DFT results

Within r2SCAN, IrRh (P6̄m2) is found to have a bulk resistivity at room temperature of 11 μΩ cm.

Within r2SCAN, ScCo₂Si₂ (I4/mmm) is found to have a bulk resistivity at room temperature of 14 μΩ cm.

Within PBEsol, Ta3NbW2Ru2 (Pmm2) is found to have a bulk resistivity at room temperature of 15 μΩ cm.

Hf3CuAl3Si2 (P-62m) was studied in r2SCAN (remark: doubtful), where its bulk resistivity at room temperature equals 62 μΩ cm.

InSb2 (P-3m1) was studied in PBEsol, where its bulk resistivity at room temperature equals 17 μΩ cm.

DyCuCd (P-62m) was studied in r2SCAN, where its bulk resistivity at room temperature equals 24 μΩ cm.

PtCu₂In (I4̄m2) was studied in r2SCAN, where its bulk resistivity at room temperature equals 7 μΩ cm.

As measured, ZrB2 (P6/mmm) has a resistivity of 10 μΩ cm (AlB2-type hexagonal, ceramic, 300 K, four-probe ac resistivity). AlB2-type zirconium boride (P6/mmm) was studied in r2SCAN, where its bulk resistivity at room temperature equals 5 μΩ cm.

MgIn₇ (Fm3̄m) was studied in r2SCAN, where its bulk resistivity at room temperature equals 13 μΩ cm.

Within r2SCAN, Sc₅Bi₄Se (I4/mmm) is found to have a bulk resistivity at room temperature of 59 μΩ cm.

Within PBEsol, LaNiCuSi2 (I-4m2) is found to have a bulk resistivity at room temperature of 14 μΩ cm.

Measurements on Rh (Fm-3m) at ambient pressure find a resistivity of 4.33 μΩ cm (polycrystal, 273 K, wrought metal). Within r2SCAN, hexagonal close-packed metallic rhodium (at 4 GPa) is found to have a bulk resistivity at room temperature of 9 μΩ cm.

Sc₂SiTe (R3m) was studied in r2SCAN (remark: doubtful), where its bulk resistivity at room temperature equals 35 μΩ cm.